With r²SCAN+rVV10 shifted to the HSE06 gap, we obtain for C7H12N6 (P-1, No. 2) a refractive index at 589 nm (at 32° from b) of 1.60, a refractive index at 589 nm (at 31° from a) of 1.89 and a refractive index at 589 nm (at 22° from c) of 2.20. Calculations on BaPbHgO2I2 (Cm) with r²SCAN shifted to the HSE06 gap + spin-orbit coupling yield a refractive index at 589 nm (at 44° from c) of 2.34, a refractive index at 589 nm (along b) of 2.41 and a refractive index at 589 nm (at 11° from a) of 2.47. Calculations on AgBr7 (P-1, No. 2) with r²SCAN+rVV10 shifted to the HSE06 gap yield a refractive index at 589 nm (nearly perpendicular to the ac plane) of 1.86, a refractive index at 589 nm (at 25° from a) of 3.14 and a refractive index at 589 nm (at 34° from c) of 3.50. With r²SCAN+rVV10 shifted to the HSE06 gap, we obtain for Tl2PdI4 (P4/mmm) a refractive index at 589 nm (across c) of 2.77 and a refractive index at 589 nm (along c) of 2.29. With r²SCAN+rVV10 shifted to the HSE06 gap, we obtain for Cs2U3S8 (C2/m, No. 12) a refractive index at 589 nm (perpendicular to the bc plane) of 2.33, a refractive index at 589 nm (along b) of 2.77 and a refractive index at 589 nm (along c) of 2.86. With r²SCAN shifted to the HSE06 gap, we obtain for BiRuO4 (Pc, No. 7) a refractive index at 589 nm (along b) of 3.26, a refractive index at 589 nm (nearly perpendicular to the bc plane) of 4.06 and a refractive index at 589 nm (at 4° from c) of 4.15. Calculations on SrMgUO5 (C2/c, No. 15) with r²SCAN shifted to the HSE06 gap + spin-orbit coupling yield a refractive index at 589 nm (at 9° from c) of 1.89, a refractive index at 589 nm (along b) of 1.91 and a refractive index at 589 nm (nearly perpendicular to the bc plane) of 1.93. Calculations on C13H23ClO (P21, No. 4) with r²SCAN+rVV10 shifted to the HSE06 gap yield a refractive index at 589 nm (at 19° from c) of 1.62, a refractive index at 589 nm (along b) of 1.62 and a refractive index at 589 nm (at 14° from a) of 1.66. Calculations on Na2Pb3NpS6 (C2/m, No. 12) with r²SCAN+rVV10 shifted to the HSE06 gap yield a refractive index at 589 nm (at 12° from a) of 2.86, a refractive index at 589 nm (along b) of 2.91 and a refractive index at 589 nm (at 31° from c) of 3.07. Calculations on La2(C4O4)(SO4)2·4H2O (P21/c, No. 14) with r²SCAN+rVV10 shifted to the HSE06 gap yield a refractive index at 589 nm (along b) of 1.70, a refractive index at 589 nm (at 24° from a) of 1.74 and a refractive index at 589 nm (at 52° from c) of 1.82. With r²SCAN shifted to the HSE06 gap, we obtain for Tl3Cd2F7 (I4/mmm, No. 139) a refractive index at 589 nm (across c) of 1.82 and a refractive index at 589 nm (along c) of 1.84. With r²SCAN shifted to the HSE06 gap, we obtain for NaCeS2 (R-3m) a refractive index at 589 nm (across c) of 2.19 and a refractive index at 589 nm (along c) of 2.05. Calculations on MgTiPd2Sb2 (I-42d, No. 122) with r²SCAN shifted to the HSE06 gap yield a refractive index at 589 nm (across c) of 4.54 and a refractive index at 589 nm (along c) of 3.94. With r²SCAN shifted to the HSE06 gap, we obtain for Li2Y2US6 (C2/m, No. 12) a refractive index at 589 nm (perpendicular to the ab plane) of 2.19, a refractive index at 589 nm (at 11° from a) of 2.36 and a refractive index at 589 nm (at 11° from b) of 2.36. Calculations on Cs3NbTe2S2 (Fmm2, No. 42) with r²SCAN+rVV10 shifted to the HSE06 gap yield a refractive index at 589 nm (along a) of 2.25, a refractive index at 589 nm (along b) of 2.55 and a refractive index at 589 nm (along c) of 2.34. With r²SCAN+rVV10 shifted to the HSE06 gap, we obtain for Sr2BiSbS5 (Cmc21, No. 36) a refractive index at 589 nm (along a) of 3.82, a refractive index at 589 nm (along b) of 4.00 and a refractive index at 589 nm (along c) of 3.67. Calculations on SrCaZn2As3 (C2/m, No. 12) with r²SCAN shifted to the HSE06 gap yield a refractive index at 589 nm (at 58° from c) of 3.47, a refractive index at 589 nm (along b) of 3.61 and a refractive index at 589 nm (at 21° from a) of 3.61. With r²SCAN shifted to the HSE06 gap, we obtain for huntite-type YbAl3(BO3)4 a refractive index at 589 nm (across c) of 1.72 and a refractive index at 589 nm (along c) of 1.64. Calculations on C6H10S (C2/c, No. 15) with r²SCAN+rVV10 shifted to the HSE06 gap yield a refractive index at 589 nm (at 31° from c) of 1.64, a refractive index at 589 nm (at 18° from a) of 1.68 and a refractive index at 589 nm (along b) of 1.92. Calculations on RbCuScCl6 (C2) with r²SCAN+rVV10 shifted to the HSE06 gap yield a refractive index at 589 nm (at 41° from c) of 1.67, a refractive index at 589 nm (at 47° from a) of 1.78 and a refractive index at 589 nm (along b) of 1.80. With r²SCAN shifted to the HSE06 gap, we obtain for GeO2 (Ima2, No. 46) a refractive index at 589 nm (along a) of 1.51, a refractive index at 589 nm (along b) of 1.53 and a refractive index at 589 nm (along c) of 1.53. As measured, GeO2 (P3221) has a refractive index of 1.695 (single crystal, at 589 nm, in the basal plane, polarizing microscope). As measured, GeO2 (quartz type, P3121) has a refractive index of 1.724 (single crystal, at 589 nm, along c). Calculations on Bi2Sb2Te3Se3 (R3m, No. 160) with r²SCAN+rVV10 shifted to the HSE06 gap yield a refractive index at 589 nm (across c) of 6.14 and a refractive index at 589 nm (along c) of 5.83. Calculations on K4La3NpTe8 (R-3m, No. 166) with r²SCAN+rVV10 shifted to the HSE06 gap yield a refractive index at 589 nm (across c) of 2.94 and a refractive index at 589 nm (along c) of 2.50. Calculations on Cs5BrF4 (C2/m, No. 12) with r²SCAN+rVV10 shifted to the HSE06 gap yield a refractive index at 589 nm (along b) of 1.59, a refractive index at 589 nm (at 42° from a) of 1.60 and a refractive index at 589 nm (at 13° from c) of 1.60. With r²SCAN shifted to the HSE06 gap, we obtain for Hf2ON2 (P1, No. 1) a refractive index at 589 nm (at 52° from a) of 2.56, a refractive index at 589 nm (at 33° from c) of 2.57 and a refractive index at 589 nm (at 33° from b) of 2.60. With r²SCAN shifted to the HSE06 gap, we obtain for CaAl2O4 (P21, No. 4) a refractive index at 589 nm (at 23° from c) of 1.64, a refractive index at 589 nm (along b) of 1.65 and a refractive index at 589 nm (at 28° from a) of 1.65. When CaAl2O4 (P21/c) is measured, the refractive index is 1.643 (at 589 nm). With r²SCAN+rVV10 shifted to the HSE06 gap, we obtain for SrCa3Br8 (R-3m) a refractive index at 589 nm (across c) of 1.80 and a refractive index at 589 nm (along c) of 1.76. Calculations on KCaPmBr6 (P-31c, No. 163) with r²SCAN+rVV10 shifted to the HSE06 gap yield a refractive index at 589 nm (across c) of 1.79 and a refractive index at 589 nm (along c) of 1.77. Calculations on Cs2Ag2ZrS4 (C222) with r²SCAN+rVV10 shifted to the HSE06 gap yield a refractive index at 589 nm (along a) of 2.33, a refractive index at 589 nm (along b) of 2.25 and a refractive index at 589 nm (along c) of 2.32. With r²SCAN+rVV10 shifted to the HSE06 gap, we obtain for KLiNpBr6 (P-31c, No. 163) a refractive index at 589 nm (across c) of 1.85 and a refractive index at 589 nm (along c) of 1.83. With r²SCAN shifted to the HSE06 gap, we obtain for Tl3Y(PO4)2 (P-3m1, No. 164) a refractive index at 589 nm (across c) of 2.01 and a refractive index at 589 nm (along c) of 1.96. Calculations on CaCuO2 (Cmcm, No. 63) with r²SCAN shifted to the HSE06 gap yield a refractive index at 589 nm (along a) of 1.84, a refractive index at 589 nm (along b) of 2.06 and a refractive index at 589 nm (along c) of 2.85.